Compound, Space group, System, experiment, Method, Remark, Result
bcc tantalum, -, -, volume 18.01 Å³/atom (diffraction), rMS-RPBEl, -, cell volume per atom 17.8 Å³ per atom
MgRh4Se8, F-43m, -, -, r2SCAN, -, average Bader volume of Mg 7.0 Å^3; average Bader volume of Rh 15.6 Å^3; average Bader volume of Se 27.4 Å^3
Ba2CuGe2O7, P-421m, -, "static permittivity 9.43 (polycrystal, 97% dense, Hakki-Coleman resonator)", r²SCAN and HSE06, -, ε_s 9.6
Al2As2InN, Imm2, "-2.25% (100) biaxial strain, out-of-plane dimension fixed", -, PET-OMat-S (machine-learned potential), -, strain energy E_s 13.10 meV/atom; mean in-plane stress σ_∥ (positive = tensile) -4.800 GPa
TlSbTeSe, R3m, -, -, r²SCAN+rVV10, -, n(Tl 6s) per atom summed over filled states 1.9; band center ε_6s − E_VBM of occupied Tl states -5.34 eV; n(Tl 6p) per atom summed over filled states 1.1; n(Sb 5s) per atom summed over filled states 1.9; band center ε_5s − E_VBM of occupied Sb states -8.85 eV; n(Sb 5p) per atom summed over filled states 2.6
GeSi, I212121, -, -, HSE06, -, cell volume per atom 21.4 Å³ per atom
AlInN2, Pna21, V(Al), -, r²SCAN with HSE06 band edges, further charges may be stable, (+2/+3) triple donor level above the valence band 1.07 eV; (+2/+3) triple donor level below the conduction band 1.71 eV; (+1/+2) double donor level above the valence band 1.63 eV; (+1/+2) double donor level below the conduction band 1.15 eV; (0/+1) donor level above the valence band 1.65 eV; (0/+1) donor level below the conduction band 1.13 eV
MgZnZrO4, Imma, "(001) surface, ending in Zr2O4 over Zn, from the bulk band edges", -, r2SCAN, -, surface electron affinity (EA) 2.35 eV
C8H7ClFNO, Cc, -, -, r²SCAN+rVV10 shifted to the HSE06 gap, -, principal refractive index at 589 nm (42° from a) 1.59; refractive index for 589 nm light polarised parallel to the b-axis 1.85; principal index of refraction at λ = 589 nm with vibration direction 47° from c 1.89
HfPd2, Cmcm, -, -, r2SCAN, -, ε_1 at 633 nm 6.6; ε″(633 nm) 18
C12H12Br2CuN2, C2/c, -, -, r²SCAN+rVV10, -, n(N 2p) per atom summed over filled states 3.5; band center ε_2p − E_VBM of occupied N states -5.19 eV; n(H 1s) per atom summed over filled states 0.7; band center ε_1s − E_VBM of occupied H states -5.93 eV; n(Cu 3d) per atom summed over filled states 9.4; band center ε_3d − E_VBM of occupied Cu states -2.15 eV
"amorphous indium-arsenic-tellurium-selenium (16 at.% In, 7 at.% As, 22 at.% Te and 55 at.% Se)", -, -, -, r²SCAN+rVV10, a learned potential made the glass; its conductivities tend to be high, amorphous limit of thermal conductivity (Cahill–Pohl) at room temperature 0.27 W/m-K; Cahill–Pohl κ_min(T → ∞) 0.28 W/m-K; longitudinal sound velocity 2.34 km s⁻¹; transverse speed of sound 1.26 km s⁻¹